Values from experiment

| compound | volume of the conventional unit cell [Å³], measured |
|---|---|
| C14H9N3 (P-1, Z = 2, 273 K, diffraction) | 525.6 |
| Ca3Hg2 (U3Si2 type, P4/mbm, Z = 2) | 301.5 |
| Li3BiO3 (P-1, 56 atoms per cell, diffraction) | 700.4 |
| H2CNO (P21/c, Z = 4, 100 K, diffraction) | 179.3 |
| Cs2TeBr6 (cubic, Fm-3m, Z = 4) | 1302 |
| Li2Ca (P63/mmc, Z = 4, powder X-ray diffraction) | 350.3 |
| K3WF6 (Fm-3m, 40 atoms per cell, 173 K, diffraction) | 708.8 |
| Li2La2Ge3 (Cmcm, Z = 4, 200 K, X-ray diffraction) | 603.4 |
| Cu2O (Pn-3m, Z = 2, diffraction) | 77.83 |
| CeNi5 (D2d, P6/mmm, 6 atoms per cell) | 82.36 |
| Y2S3O12 (Pbcn, Z = 4, diffraction) | 1082 |